First-principles data

Formula & Space group & Case & Theory & Remark & Result & expt. \\
\hline
Cs$_{2}$SbOF$_{5}$ & I4mm, tetragonal & - & PBEsol & - & B$_{0}$ 14 GPa & - \\
K$_{2}$ScSbTe$_{3}$S & Pm, monoclinic & - & r2SCAN & - & avg. distance from Te to its 3 NNs 3.018 Å; avg. distance from S to its 3 NNs 2.814 Å & - \\
Y$_{2}$CoNiZn & Imm2, orthorhombic & - & r2SCAN & - & principal component of the electric field gradient at the yttrium site 4.74 ×10²¹ V/m²; Y quadrupolar asymmetry parameter η$_{Q}$ 0.59; principal component of the electric field gradient at the cobalt site -1.46 ×10²¹ V/m²; Co quadrupolar asymmetry parameter η$_{Q}$ 0.80; absolute value of eQV_zz/h at the cobalt nucleus 14.9 MHz; highest ν$_{NQR}$(Co) 2.97 MHz & - \\
orthorhombic strontium plumbate & Pnma, orthorhombic & - & r2SCAN & - & energy above hull (E$_{hull}$) 0.0 meV per atom; cohesive energy (E$_{coh}$) 4.56 eV atom⁻¹; D$_{calc}$ 7.71 g/cm³; formation energy with SOC -1.883 eV atom⁻¹ & density 7.79 g/cm³ (orthorhombic distorted perovskite), formation enthalpy -949.4 kJ/mol (powder, 298.15 K, isoperibol solution calorimetry in 6M HCl) \\
Tl$_{2}$MnSnTe$_{4}$ & I$\bar{4}$2m, tetragonal & ε$_{biax}$ = +2% in the (001) plane & PBEsol+DMFT & - & largest persistent d-electron local moment in the paramagnet 4.800 μB; max. instantaneous d moment 4.821 μB & - \\
MoFeNi & C2/m, monoclinic & - & r2SCAN & - & B$_{0}$ 218 GPa & - \\
Pt$_{5}$Cd$_{4}$In$_{8}$ & Amm2, orthorhombic & - & r2SCAN & - & net spin moment 0.00 Bohr magnetons per atom & - \\
NaHgGaBr$_{4}$ & C2/m, monoclinic & - & r²SCAN+rVV10 & - & principal component of the electric field gradient at the sodium site -0.26 ×10²¹ V/m²; Na quadrupolar asymmetry parameter η$_{Q}$ 0.32; absolute value of eQV_zz/h at the sodium nucleus 0.656 MHz; highest ν$_{NQR}$(Na) 0.334 MHz; principal component of the electric field gradient at the gallium site -4.53 ×10²¹ V/m²; Ga quadrupolar asymmetry parameter η$_{Q}$ 0.70 & - \\
Y$_{2}$RuRhAl & Imm2, orthorhombic & - & r2SCAN & - & elastic stiffness constant C$_{11}$ 175 GPa; elastic stiffness constant C$_{12}$ 91.3 GPa; elastic stiffness constant C$_{13}$ 100 GPa; elastic stiffness constant C$_{22}$ 172 GPa; elastic stiffness constant C$_{23}$ 55.3 GPa; elastic stiffness constant C$_{33}$ 196 GPa & - \\
Ti$_{3}$Ni$_{2}$Ga$_{3}$ & P$\bar{6}$2m, hexagonal & - & r2SCAN & - & average interband contribution to Im(ε) in the 800–2500 nm range 41 & - \\
Sr$_{2}$Ni$_{2}$Ir & Immm, orthorhombic & - & r2SCAN & metallic, and in good metals electrons carry most of the heat & electronic part of the thermal conductivity at 300 K derived from the electrical resistivity via the W–F law 33 W/m-K; Pugh's ratio B/G 2.00; compressional wave velocity 3.65 km s⁻¹; transverse sound velocity 2.00 km s⁻¹; mean sound speed 2.23 km s⁻¹; θ$_{D}$ 241 K; minimal lattice thermal conductivity (k$_{min}$) 0.56 W/m-K & - \\
Na$_{2}$ZrOsO$_{6}$ & Fm$\bar{3}$m, cubic & - & r2SCAN & - & Os spin moment magnitude (with SOC) 0.66 μB & - \\
rock-salt calcium oxide & - & free holes & HSE06 with spin–orbit coupling & - & Seebeck coefficient S at T = 600 K and doping concentration 1e+18 cm⁻³ 744 μV/K; Seebeck coefficient S at T = 600 K and doping concentration 1e+19 cm⁻³ 546 μV/K; Seebeck coefficient S at T = 600 K and doping concentration 1e+20 cm⁻³ 351 μV/K; Seebeck coefficient S at T = 600 K and doping concentration 1e+21 cm⁻³ 171 μV/K & - \\
LiC$_{2}$O$_{2}$ & C2/m, monoclinic & nitrogen on the oxygen site (N$_\text{O}$), Wyckoff site 4h, x = 0, y = 0.26, z = 0.5 & r²SCAN with HSE06 band edges & - & free-to-bound emission linewidth at 300 K (hole capture in charge state -1) 0.65 eV & - \\
AlHF$_{2}$ & C2/c, monoclinic & (10$\bar{1}$) facet & r2SCAN & - & surface formation energy 0.47 J/m2 & - \\
HfRh on InP(001) & - & - & r²SCAN with HSE06 band edges & this method failed its lab check & electron injection barrier 0.29 eV; hole injection barrier 1.05 eV & - \\
C14H11AgN6O3 & #2 & - & r²SCAN+rVV10 & - & principal component of the electric field gradient at the silver site -15.9 ×10²¹ V/m²; Ag quadrupolar asymmetry parameter η$_{Q}$ 0.49 & - \\
CaAg$_{4}$In & F$\bar{4}$3m, cubic & - & r2SCAN & - & n(Ag 4d) per atom summed over filled states 9.9; occupied Ag 4d band center relative to the Fermi level -4.88 eV; n(In 5s) per atom summed over filled states 1.5; occupied In 5s band center relative to the Fermi level -5.29 eV; n(In 5p) per atom summed over filled states 2.9; occupied In 5p band center relative to the Fermi level -2.11 eV & - \\
BaSb$_{2}$Se$_{4}$ & P2$_{1}$/c, monoclinic & - & r²SCAN+rVV10 & - & B$_{0}$ 31 GPa & - \\
Ba$_{2}$ZnSi$_{3}$ & Fmmm, orthorhombic & - & r2SCAN & - & Ba-5d N(E$_{F}$) per eV per Ba atom 0.90; Zn-3d N(E$_{F}$) per eV per Zn atom 0.011; Si-3p N(E$_{F}$) per eV per Si atom 0.24 & - \\
ZrAgGaAl & Pmmm, orthorhombic & - & r2SCAN & - & n(Zr 4d) per atom summed over filled states 3.4; occupied Zr 4d band center relative to the Fermi level -2.05 eV; n(Ag 4d) per atom summed over filled states 9.7; occupied Ag 4d band center relative to the Fermi level -5.33 eV; n(Ga 4s) per atom summed over filled states 1.1; occupied Ga 4s band center relative to the Fermi level -6.58 eV & - \\
Ca$_{4}$CuP$_{3}$ & P6$_{3}$/mmc, hexagonal & - & HSE06 & - & computed minimum direct band gap 1.82 eV; computed band gap including spin-orbit coupling 1.25 eV & - \\
V$_{6}$O$_{7}$F$_{5}$ & P1, triclinic & - & r²SCAN+U & - & energy above hull (E$_{hull}$) 27 meV per atom; D$_{calc}$ 4.39 g/cm³ & - \\
NiVTe$_{5}$ & Cmcm, orthorhombic & - & r²SCAN+rVV10 & - & heat of formation -0.26 eV atom⁻¹ & - \\
Th2(CN2)N2 & P-3m1 & temperature: 300 & HSE06 & - & component of the lattice thermal conductivity tensor along c at 300 K (DFT-HSE06, BTE) 4.88 W/m-K & - \\
ScZrRu$_{2}$ & I4/mmm, tetragonal & - & HSE06 & - & computed E$_{g}$ 0.00 eV & - \\
MgTaCo$_{2}$ & P4/mmm, tetragonal & ε$_{biax}$ = +1.6% in the (001) plane & MS-B86bl & - & electronic DOS in a window of about ±0.2 eV centered on the Fermi energy 0.539 states/eV per atom; average band velocity magnitude at E$_{F}$ 3.675 10⁵ m/s; degree of spin polarisation around E$_{F}$ 28.92 %; maximum site-projected spin moment 0.973 μB & - \\
BiCuO2F & P4mm & - & r2SCAN & - & shear elastic modulus 30 GPa; elastic modulus (E) 81 GPa & - \\
La$_{3}$AuAl$_{3}$Sn$_{2}$ & P$\bar{6}$2m, hexagonal & - & r2SCAN & - & La-5d N(E$_{F}$) per eV per La atom 0.68; La-4f N(E$_{F}$) per eV per La atom 0.083; Au-5d N(E$_{F}$) per eV per Au atom 0.17; Al-3p N(E$_{F}$) per eV per Al atom 0.28; Sn-5s N(E$_{F}$) per eV per Sn atom 0.023; Sn-5p N(E$_{F}$) per eV per Sn atom 0.29 & - \\
La$_{2}$Pd$_{5}$Ag & I4/mmm, tetragonal & - & r2SCAN & - & Im ε$_{inter}$ at ħω = 3 eV 14; Im ε$_{inter}$ at ħω = 5 eV 11 & - \\
YS$_{2}$Br$_{2}$ & P$\bar{1}$, triclinic & - & r²SCAN+rVV10 & - & energy above hull (E$_{hull}$) 57 meV per atom; cohesive energy (E$_{coh}$) 4.18 eV atom⁻¹; D$_{calc}$ 3.33 g/cm³ & - \\
K$_{3}$Sc$_{3}$HfTe$_{8}$ & R$\bar{3}$m, rhombohedral & - & r²SCAN+rVV10 & - & energy above hull (E$_{hull}$) 6 meV per atom; cohesive energy (E$_{coh}$) 4.19 eV atom⁻¹; D$_{calc}$ 4.81 g/cm³; formation energy with SOC -1.370 eV atom⁻¹ & - \\